DFT results

According to PET-OMat-S (machine-learned potential), niccolite (NiAs) ((0001)-plane biaxial strain: -1%) has a volume per atom of 14.2 Å^3/atom. Experimentally, unstrained NiAs (P63/mmc) has a volume of 14.07 Å³/atom (diffraction).
According to r2SCAN+rVV10, BaCdSiSe4 (space group Ama2) has a volume per atom of 29.1 Å^3/atom.
At the DFT (PBEsol) level, Y2C (space group R-3m) shows a volume per atom of 22.3 Å^3/atom. In experiments on it, the volume is 22.71 Å³/atom (diffraction).
According to r2SCAN+D4, ZnSi3As2 (space group I-4m2, No. 119) has a volume per atom of 20.8 Å^3/atom.
According to r2SCAN+rVV10, RaTeI (space group P21/c, No. 14) has a volume per atom of 42.0 Å^3/atom.
According to r2SCAN+rVV10, Ba2TaN3 (space group C2/c, No. 15) has a volume per atom of 19.9 Å^3/atom.
At the SevenNet-0 (machine-learned potential) level, TiBiFe2O6 (space group R3, No. 146) (remark: not the ground state) shows a volume per atom of 12.1 Å^3/atom.
At the rev-vdW-DF2 level, YZrN (space group P-3m1, No. 164) shows a volume per atom of 18.3 Å^3/atom.